B-type scandium oxide (C2/m), under an applied pressure of 6 GPa by rigid-ion Morse (force field) => atomic volume 11.1 Å^3/atom; vs expt.: Sc2O3 (Ia-3) at ambient pressure: volume 11.89 Å³/atom (296 K, diffraction)
KTl2PaF8 (I-4m2) by r2SCAN => formation energy per atom -3.25 eV atom⁻¹
CaInF5 (C2/c), H_i defect by DD-RSH-CAM => (+/-) charge transition level above the VBM 8.75 eV, (+/-) charge transition level below the CBM 2.96 eV
Y3ScSn2C (Immm) by r2SCAN (remark: metallic, and in good metals electrons carry most of the heat) => Pugh's ratio B/G 1.51, P-wave velocity V_P 5.15 km/s, shear wave velocity 3.05 km/s, average sound velocity 3.38 km/s, Debye temperature θ_D 346 K, amorphous limit of the lattice thermal conductivity 0.74 W/m·K
MgCu2(100)/Ba4Sb2O(001) by r2SCAN+rVV10 => shortest distance across the interface 2.74 Å, interface dipole Δ 1.85 eV
SrMnPuO6 (P-31c) by r2SCAN => unsigned on-site spin magnetic moment (Mn, w/ SOC) 2.44 μ_B, unsigned on-site spin magnetic moment (Pu, w/ SOC) 1.91 μ_B, total spin moment (SOC included) 4.88 μB per formula unit
Fe3Co (P2/m) by r2SCAN => logarithmic derivative of the magnetic moment with respect to volume 0.46
KRhF6 (R-3) by r2SCAN => Curie–Weiss temperature -8.7 K
ordered CsAl0.5Ga0.5F4 (I4/mmm) by PET-MAD-S 1.6+D3(BJ) (machine-learned potential) => formation energy per atom -3.37 eV atom⁻¹
ordered In0.5Ga0.5F2 (C2/c) by r2SCAN => elastic modulus c44 52.7 GPa, elastic modulus c55 20.3 GPa, elastic modulus c66 26.2 GPa, elastic modulus c15 7.7 GPa, elastic modulus c25 2.0 GPa, elastic modulus c35 -14.3 GPa
Au4Se4Br3F (P1) by PET-MAD-S 1.6 (machine-learned potential) => lowest zone-center optical phonon frequency (negative if imaginary) 14.06 cm^-1
film of MgGeP2(001) on cubic CdS(100) by r2SCAN+rVV10 with HSE06 band edges (remark: not checked against measurements) => valence band offset E_v(MgGeP2) − E_v(CdS) 0.43 eV, conduction band offset E_c(MgGeP2) − E_c(CdS) 0.41 eV
YbPdTl (P-62m) by r2SCAN => per-atom electron population of the occupied Yb(5d) states 1.7, occupied Yb 5d band centre relative to E_F -3.31 eV, per-atom electron population of the occupied Yb(4f) states 13.7, occupied Yb 4f band centre relative to E_F -0.34 eV, per-atom electron population of the occupied Pd(4d) states 9.3, occupied Pd 4d band centre relative to E_F -3.10 eV
NaNdSe2 (R-3m), holes by r2SCAN + spin-orbit coupling => S (600 K, doping 1e+18 cm⁻³) 659 μV K⁻¹, S (600 K, doping 1e+19 cm⁻³) 461 μV K⁻¹, S (600 K, doping 1e+20 cm⁻³) 267 μV K⁻¹, S (600 K, doping 1e+21 cm⁻³) 97 μV K⁻¹
Au3Ag9Sn4 (P3m1) by MACE-MPA-0 (machine-learned potential) => formation energy per atom 0.05 eV atom⁻¹
ordered Mg0.5Cd0.5Se (Cm) by r2SCAN and r2SCAN+rVV10 (remark: signs depend on the cell's orientation) => Pockels coefficient r11 2.58 pm/V, Pockels coefficient r42 -2.13 pm/V, Pockels coefficient r23 -2.05 pm/V, Pockels coefficient r31 -1.29 pm/V, Pockels coefficient r53 -1.24 pm/V, Pockels coefficient r62 -1.07 pm/V
Ti2Fe3Sb2 (R3m), As_Sb defect (13-fold site), 1/8 substitution by r2SCAN+rVV10 => computed largest energy gap near the Fermi level 0.921 eV, computed E_LUMO − E_HOMO 0.921 eV
ZrGeTe (P4/nmm) by r2SCAN => atomic volume 23.9 Å^3/atom; vs expt.: volume 21.42 Å³/atom (diffraction)
ordered Mg0.875Cd0.0625Zn0.0625O (Pmmm), 600 K by r2SCAN => median MFP of heat-carrying phonons 81 nm, κ-weighted median phonon speed 5.3 km/s, median relaxation time τ of the heat carriers 19 ps
BaTeF (C2/m), 300 K by r2SCAN+rVV10 => 50% thermal conductivity accumulation frequency at 100 nm grain size 48 cm^-1, 90% thermal conductivity accumulation frequency at 100 nm grain size 98 cm^-1
C14H8Cu2N6O (C2/c) by r2SCAN+rVV10 => effective electron mass at 10° to the [101] direction 1.3 m_e, effective electron mass at 12° to the [10−1] direction 4.5 m_e, electron m* (∥ b) 9.1 m_e
MnAl12 (Im-3), dilute Co solute by r2SCAN (remark: it replaces Mn; with a chemical potential of -0.93 eV for the replaced atom) => E_sol relative to the pure solute element -0.85 eV
Pd(001)/bixbyite-type In2O3(110) by r2SCAN+rVV10 (remark: this method failed a lab check: a work of adhesion's change between two substrates) => interfacial cleavage energy 1.73 J/m^2, work of adhesion (capped at twice the metal surface energy) 1.73 J/m^2, contact angle (CA) 100 deg
defect chalcopyrite CdAl2Te4, In_Cd defect by r2SCAN+rVV10 with HSE06 band edges => ZPL position for hole capture by a center of charge 0 1.85 eV, relaxation energy for hole capture in charge state 0 0.36 eV, average vibrational quantum for hole capture by a center of charge 0 20 meV, Huang–Rhys factor S (lower bound, hole capture, q = 0) 17.8, classical barrier height E_b for nonradiative h⁺ capture at q = 0 1.57 eV, emission peak energy for radiative hole capture in charge state 0 1.50 eV